Calculations on UAs2 in P4/nmm with rVV10 yield a cell volume per atom of 22 Å3/atom. In experiments on it, the volume is 21.15 Å³/atom (diffraction).
Calculations on Rh3Ga2Al2 in R-3m with r2SCAN yield a cell volume per atom of 15 Å3/atom.
Calculations on InGaBAlP4 in Pm (-2.4% strain applied along the [001] axis) with PBEsol yield a cell volume per atom of 19 Å3/atom.
With r2SCAN, we obtain for TaW2Si6 in C222 a cell volume per atom of 14 Å3/atom.
Calculations on Ti9B2N8 in R-3m with r2SCAN yield a cell volume per atom of 9 Å3/atom.
Calculations on LaAgAuSi2 in F222 with BLYP yield a cell volume per atom of 21 Å3/atom.
With BEEF-vdW, we obtain for In2ZnSiTe4 in I-42m a cell volume per atom of 32 Å3/atom.
With HSE06, we obtain for anti-ThCr2Si2-type Gd2BiO2 (-0.5% strain applied along the [001] axis) a cell volume per atom of 21 Å3/atom.
With r2SCAN+U, we obtain for K3Co2PaO6 in C2/m a cell volume per atom of 14 Å3/atom.
Calculations on Ag8CuSn3 in P3m1 (at a pressure of 2 GPa) with r2SCAN+D3(BJ) yield a cell volume per atom of 18 Å3/atom.
Calculations on C10F8 in P21/c (at 0.5 GPa) with PET-OMat-S+D3(BJ) (machine-learned potential) yield a cell volume per atom of 12 Å3/atom. As measured, C10F8 (P21/c) at ambient pressure has a volume of 11.76 Å³/atom (100 K, diffraction).
With HSE06, we obtain for Cs2MnF4 in I4/mmm a cell volume per atom of 20 Å3/atom.
With r2SCAN+rVV10, we obtain for PtIn2Se5 in R-3m a cell volume per atom of 23 Å3/atom.
With r2SCAN, we obtain for La2TeSeH2 in P-6m2 a cell volume per atom of 22 Å3/atom.
Calculations on K2TeCl4I2 in I4/mmm with LDA yield a cell volume per atom of 30 Å3/atom.
With PBEsol, we obtain for Li4GeC4 in P2_1/m a cell volume per atom of 13 Å3/atom.
Calculations on Ge3Si2 in I4_1/amd with HSE06 yield a cell volume per atom of 22 Å3/atom.
With r2SCAN, we obtain for SrAg5Se4 in Immm a cell volume per atom of 24 Å3/atom.
Calculations on SrBe3O4 in P-62c with r2SCAN yield a cell volume per atom of 10 Å3/atom. When it is measured, the volume is 10.21 Å³/atom (diffraction).
Calculations on Zn2GaO2N in P6_3mc with r2SCAN yield a cell volume per atom of 12 Å3/atom.
With PBEsol, we obtain for Pb5Ge2Sn3 in Imm2 (+1% biaxial strain in the (010) plane) a cell volume per atom of 36 Å3/atom.
With r2SCAN, we obtain for CsNa(ClO4)2 in R-3m a cell volume per atom of 16 Å3/atom.
Calculations on Co2WSi3 in P-4m2 with AM05 yield a cell volume per atom of 13 Å3/atom.
With PBE, we obtain for A15 V3Ir in Pm-3n a cell volume per atom of 14 Å3/atom. Measurements on it find a volume of 13.70 Å³/atom (diffraction).
With r2SCAN, we obtain for LaPdCuAl5 in Imm2 a cell volume per atom of 18 Å3/atom.
With r2SCAN, we obtain for Cr2Pd9Ag in P4/mmm a cell volume per atom of 15 Å3/atom.
With PBEsol, we obtain for K2LiScBr6 in I4/m a cell volume per atom of 29 Å3/atom.
With r2SCAN, we obtain for Sc6PSe5 in C2/m a cell volume per atom of 20 Å3/atom.
Calculations on MgH4S2I2 in Cmm2 with r2SCAN+rVV10 yield a cell volume per atom of 21 Å3/atom.
With PBEsol, we obtain for CuGeF4 in C2/c a cell volume per atom of 13 Å3/atom.
Calculations on As2SeS2 in P2_1/c with r2SCAN+rVV10 yield a cell volume per atom of 24 Å3/atom.
Calculations on Al3N2As in Cmc2_1 with PBEsol yield a cell volume per atom of 13 Å3/atom.